According to r²SCAN, zinc antimonate in No. 136 has a Sb NQCC (absolute value) of 56.2 MHz and a position of the highest-frequency peak in the antimony NQR spectrum of 16.8 MHz.
According to r²SCAN, Si(SeO3)2 in No. 14 has a stiffness matrix element C44 of 68.9 GPa, a stiffness matrix element C55 of 52.2 GPa, a stiffness matrix element C66 of 30.5 GPa, a stiffness matrix element C15 of 10.8 GPa, a stiffness matrix element C25 of 3.8 GPa and a stiffness matrix element C35 of 3.7 GPa.
At the GGA-PBEsol level, Sr3S2Te in P-3m1 shows a hole conductivity effective mass (directional harmonic mean) of 0.485 mₑ, a Voigt–Reuss–Hill shear modulus of 29.47 GPa, a modulus of elasticity (Hill average) of 72.92 GPa, an elastic tensor component C11 of 82.56 GPa and an elastic tensor component C12 of 24.16 GPa.
At the GGA-PBEsol level, K2NiF4-type calcium orthogermanate in No. 139 shows a mean atomic volume of 12 Å³ per atom. As measured, Ca2GeO4 (Pnma) has a volume of 14.46 Å³/atom (295 K, diffraction).